First-principles data

r²SCAN predicts that monoclinic copper niobate (space group P21/c, No. 14) (at T = 300 K) has a cubic forces at classical thermal displacements percent of harmonic of 15, a four phonon percent of heat carrying phonons scattering of 11 and a tunnelling percent of conductivity of 15.

GGA-PBEsol gives α-Al4SiC4 (biaxial ε_∥ = -1.5%, (0001) plane) a calculated band gap of 0.98 eV. Measurements on unstrained Al4SiC4 (hexagonal, P63mc) find a band gap of 2.4 eV (single crystal, UV-Vis-NIR transmittance).

r²SCAN predicts that Mg2Ti5C3 (space group R-3m, No. 166) has a nearest neighbours (Ti–C) of 2.07 Å and a nearest neighbours (Mg–Mg) of 3.09 Å.

r2SCAN+rVV10 predicts that the (010) face of ordered W0.5Mo0.5Se2 (space group Cmm2, No. 35) (outermost layer 2 Se, subsurface WMo, from the bulk band edges) has a surface ionization energy of 5.16 eV.

HSE predicts that C12H14CuN4O4 (space group Fdd2, No. 43) has a calculated least direct gap of 4.29 eV.

r2SCAN with spin–orbit coupling predicts that CsCeO(AsO4) (space group C2/c, No. 15) has a valence spin splitting of 0.00 meV, a valence spin splitting coefficient α of 0.00 eV Å, a conduction spin splitting of 0.00 meV and a conduction spin splitting coefficient α of 0.00 eV Å.

r2SCAN+U+rVV10 predicts that TlCuMnBr6 (space group P312, No. 149) has a formation energy of -0.73 eV per atom.

LDA predicts that AlVO4 (aluminum vanadate) (space group Cmcm, No. 63) has a transverse speed of sound in a polycrystal of 4.402 km/s and an elastic Debye temperature of 664.6 K.

r2SCAN with spin–orbit coupling predicts that AgV2S4 (space group C2/m, No. 12) has an orbital moments (spins along [0.14 0 1], Ag) of 0.003 μB, an orbital moments (spins along [0.14 0 1], V) of -0.023 μB, an orbital moments (spins along b, Ag) of 0.004 μB and an orbital moments (spins along b, V) of -0.020 μB.

r²SCAN gives Y2AuP2O (space group C2/m, No. 12) a volume of 18.7 Å³ per atom.

r²SCAN predicts that CaPt5Si2 (space group Immm, No. 71) has a colour CIELAB (L*) of 78, a colour CIELAB (a*) of 3, a colour CIELAB (b*) of 0.00 and a colour CIELAB (C*) of 3.

r2SCAN+U predicts that ZnCoPdO4 (space group Imma) has an elastic constant (C44) of 65.1 GPa, an elastic constant (C55) of 60.2 GPa and an elastic constant (C66) of 41.0 GPa.

HSE predicts that V2O3F3 (space group P1, No. 1) has a calculated band gap of 2.96 eV.

r2SCAN+U gives PbFeF5 (space group C2/c, No. 15) a volume of 16.0 Å³ per atom.

r²SCAN predicts that NaV2O5 (space group Pmmn, No. 59) (remark: in its own antiferromagnetic order) has a magnetic moment of 0.00 μB per atom.

r²SCAN gives BaOsH9 (space group P63/mmc, No. 194) an interband ε2 (0.5 eV) of 0.25, an interband ε2 (0.75 eV) of 2.3, an interband ε2 (1 eV) of 5.5, an interband ε2 (1.25 eV) of 5.1, an interband ε2 (1.5 eV) of 3.9 and an interband ε2 (2 eV) of 3.0.